First-principles data

compound & space group & case & functional & remark & result & lab value \\
\hline
Cu$_{3}$VTe$_{4}$ & P$\bar{4}$3m, no. 215 & temperature: 300 & DFT (r2SCAN) & - & c-axis κ$_{lat}$ at 300 K from first-principles Boltzmann transport (r²SCAN) 6.45 W/mK & - \\
zircon-type TbPO$_{4}$ & - & Hf$_{\mathrm{Tb}}$ & r2SCAN with HSE06 band edges & - & ZPL energy for hole capture by the 0 charge state 5.91 eV; structural relaxation energy after a defect of charge 0 captures a hole 0.89 eV; mean energy of the phonons coupled to hole capture by a centre of charge 0 94 meV; lower limit of the Huang-Rhys parameter for hole capture at q = 0 9.5; peak emission energy E$_{em}$ for hole capture at charge 0 (if radiative) 5.02 eV & - \\
PtSn$_{3}$Se$_{4}$S$_{4}$ & P$\bar{3}$m1, no. 164 & - & hybrid DFT (HSE06) & - & computed direct gap E$_{g}$^dir 1.73 eV & - \\
triclinic WO$_{3}$ & P$\bar{1}$, no. 2 & electrons & HSE06 with spin–orbit coupling & - & peak thermoelectric power factor per relaxation time at 300 K 15 ×10¹⁰ W/(m K² s); peak thermoelectric power factor per relaxation time at 600 K 30 ×10¹⁰ W/(m K² s); peak thermoelectric power factor per relaxation time at 900 K 45 ×10¹⁰ W/(m K² s) & - \\
TiNb3Fe8 & R3m & - & DFT (r2SCAN) & - & shear modulus μ 93.8 GPa; Young's modulus 236 GPa; Poisson's ratio ν 0.26; density 7.90 g/cm^3; bulk modulus under hydrostatic loading 164 GPa; universal anisotropic index 0.09 & - \\
Mg2(BO3)F & R-3c & - & DFT (r2SCAN) & - & electron eff. mass (ab plane) 0.65 m₀; electron effective mass along [001] 0.57 m₀ & - \\
Y2GeO4(CO3) & P-1 & - & DFT (r2SCAN) & - & elastic stiffness constant C$_{24}$ -9.9 GPa; elastic stiffness constant C$_{25}$ 5.1 GPa; elastic stiffness constant C$_{26}$ 11.7 GPa; elastic stiffness constant C$_{34}$ 9.8 GPa; elastic stiffness constant C$_{35}$ 6.8 GPa; elastic stiffness constant C$_{36}$ 3.0 GPa & - \\
Tb$_{2}$Ru$_{3}$Ge$_{5}$ & Ibam, no. 72 & - & DFT (r2SCAN) & - & density of states at the Fermi energy 0.14 per eV per atom & - \\
Bi$_{2}$AsS$_{2}$ & C2/m, no. 12 & - & HSE06 with spin–orbit coupling & - & intrinsic conductivity per unit relaxation time (σ/τ) along the best-conducting principal axis at T = 300 K 0.19 ×10¹⁸ per Ω m s; intrinsic conductivity per unit relaxation time (σ/τ) along the best-conducting principal axis at T = 600 K 1.7 ×10¹⁸ per Ω m s; intrinsic conductivity per unit relaxation time (σ/τ) along the best-conducting principal axis at T = 900 K 4.4 ×10¹⁸ per Ω m s; undoped electrical conductivity normalised by relaxation time τ (second principal axis, 300 K) 0.17 ×10¹⁸ per Ω m s; undoped electrical conductivity normalised by relaxation time τ (second principal axis, 600 K) 1.3 ×10¹⁸ per Ω m s; undoped electrical conductivity normalised by relaxation time τ (second principal axis, 900 K) 3.1 ×10¹⁸ per Ω m s & - \\
Ba3MgNp2O9 & P-3m1 & - & DFT (r2SCAN) & - & nearest-neighbour Np–O distance 2.08 Å; nearest-neighbour Mg–O distance 2.13 Å; nearest-neighbour Ba–O distance 2.93 Å & - \\
alpha-GeSe & Pnma, no. 62 & Ga$_{\mathrm{Ge}}$ & r2SCAN+rVV10 with HSE06 band edges & - & trap level E$_{t}$ − E$_{v}$ (+/0) 0.29 eV; trap depth E$_{c}$ − E$_{t}$ (+/0) 1.07 eV; trap level E$_{t}$ − E$_{v}$ (0/-) 0.42 eV; trap depth E$_{c}$ − E$_{t}$ (0/-) 0.94 eV & - \\
Fe6Zn2CN & C2/m & - & DFT (r2SCAN) & - & Fe 3d orbital occupancy per atom 6.7; Fe 3d-band center vs. E$_{F}$ (occupied states) -2.99 eV; Zn 3d orbital occupancy per atom 10; Zn 3d-band center vs. E$_{F}$ (occupied states) -7.44 eV; C 2p orbital occupancy per atom 3.7; C 2p-band center vs. E$_{F}$ (occupied states) -5.43 eV & - \\
Ca$_{2}$Bi$_{4}$Sb & I4/mmm, no. 139 & - & r2SCAN+rVV10 & - & enthalpy of formation -0.46 eV per atom & - \\
Ge2H8N2 & P21/c & at 2 GPa & G0W0+BSE & - & binding energy of the lowest Q = 0 exciton 0.573 eV; lowest optically allowed excitonic transition energy 4.688 eV; n at 589 nm including e–h interaction 1.904 & - \\
Ca$_{5}$Sb$_{3}$F & I4/mcm, no. 140 & - & r2SCAN+rVV10 & - & electron effective mass 0.59 m₀ & - \\
TaTi$_{3}$Ru$_{4}$Ni$_{4}$Pt$_{4}$ & Immm, no. 71 & - & DFT (r2SCAN) & - & near-Fermi-level density of states (DOS, window half-width ≈ 0.4 eV) 0.818 states/eV per atom; mixing energy relative to TaRuNiPt and TiRuNiPt in the Pmmm structure -3.594 meV/atom & - \\
Li$_{2}$Fe$_{3}$SbO$_{8}$(10$\bar{1}$0) & P6$_{3}$mc, no. 186 & - & r2SCAN+U & - & surface energy per unit area 0.86 J m⁻² & - \\
Sr4Pd5P5 & Cmcm & (010) surface, ending in Pd over P & DFT (r2SCAN) & - & tensile surface stress τ averaged over in-plane directions 0.3 N/m & - \\
diamond (C) & - & (Mg$_{\mathrm{C}}$–Mg$_{\mathrm{C}}$) defect complex & hybrid DFT (HSE06) & Mg_C–Mg_C(+2) is lower with its parts further apart; Mg_C–Mg_C(+2) may not be converged; a lower state of Mg_C–Mg_C(+2) may be missing & metastable trap level E$_{t}$ − E$_{v}$ (2+/+) 2.06 eV; metastable trap depth E$_{c}$ − E$_{t}$ (2+/+) 3.25 eV & - \\
BiCoPaO$_{5}$ & C2/c, no. 15 & - & hybrid DFT (HSE06) & - & maximum magnitude of the atomic-sphere moment μ(Co) 2.49 Bohr magnetons & - \\
Ni$_{12}$ZnSb$_{3}$ & P4/mmm, no. 123 & - & DFT (r2SCAN) & - & shear modulus μ 78.5 GPa; Young's modulus 207 GPa; Poisson's ratio ν 0.32; density 9.68 g/cm^3; bulk modulus under hydrostatic loading 188 GPa; universal anisotropic index 0.39 & - \\
Pd$_{9}$In$_{2}$Bi & P4/mmm, no. 123 & - & DFT (r2SCAN) & - & N(E$_{F}$) with SOC 0.55 per eV per atom & - \\
Sc$_{3}$Hf$_{4}$ZrN$_{8}$ & R$\bar{3}$m, no. 166 & - & DFT (r2SCAN) & - & ε″ (interband, 3 eV) 1.1; ε″ (interband, 5 eV) 4.3 & - \\
C$_{9}$H$_{14}$N$_{2}$O$_{4}$Pt & P$\bar{1}$, no. 2 & - & r2SCAN+rVV10 & - & E_above_hull 160 meV/atom; atomisation energy per atom 4.68 eV per atom; density 2.73 g/cm^3; SOC-corrected formation energy -0.366 eV per atom & - \\
ordered In$_{0.5}$Al$_{0.5}$Sb(101) & I$\bar{4}$2d, no. 122 & half a layer of Sb termination above In & r2SCAN+rVV10 & - & surface energy per unit area 0.76 J m⁻² & - \\
Ca3In12Sn & P4/mmm & - & DFT (r2SCAN) & - & volume per atom 26.0 A^3/atom & - \\
SrAu$_{2}$SnS$_{4}$ & I222, no. 23 & - & r2SCAN+rVV10 and r2SCAN & - & frequency of the strongest IR mode 314 cm⁻¹; integrated molar absorption coefficient of the strongest IR band 397 km/mol; infrared intensity sum 1508 km/mol; highest longitudinal-optic (LO) polar mode frequency 355 cm⁻¹ & - \\
LaCuGa3 & Fmm2 & - & DFT (PBEsol) & - & computed band gap 0.00 eV & LaCuGa3 (I4mm): band gap = 0 eV (a metal, no gap) \\
LiMnI3 & C2/m & - & hybrid DFT (HSE06) & - & computed band gap 4.19 eV & - \\
ordered GaSb$_{0.75}$As$_{0.25}$ & I$\bar{4}$2m, no. 121 & calculated at 600 K & r2SCAN+rVV10 & - & upper cut-off frequency enclosing 50% of the integrated spectral thermal conductivity κ(ω) 41 cm⁻¹; upper cut-off frequency enclosing 90% of the integrated spectral thermal conductivity κ(ω) 96 cm⁻¹ & - \\
ordered Cd$_{0.75}$Zn$_{0.25}$Te & I$\bar{4}$2m, no. 121 & Vac$_{\mathrm{Te}}$, growth conditions giving the lowest defect formation energy & r2SCAN+rVV10 with HSE06 band edges & - & E$_{form}$ (E$_{F}$ at midgap) 1.72 eV & - \\
Hf4Cr2In5 & P2/m & - & DFT (r2SCAN) & - & Hf 5d orbital occupancy per atom 3.1; Hf 5d-band center vs. E$_{F}$ (occupied states) -1.99 eV; Cr 3d orbital occupancy per atom 5.0; Cr 3d-band center vs. E$_{F}$ (occupied states) -1.99 eV; In 5s orbital occupancy per atom 1.1; In 5s-band center vs. E$_{F}$ (occupied states) -5.95 eV & - \\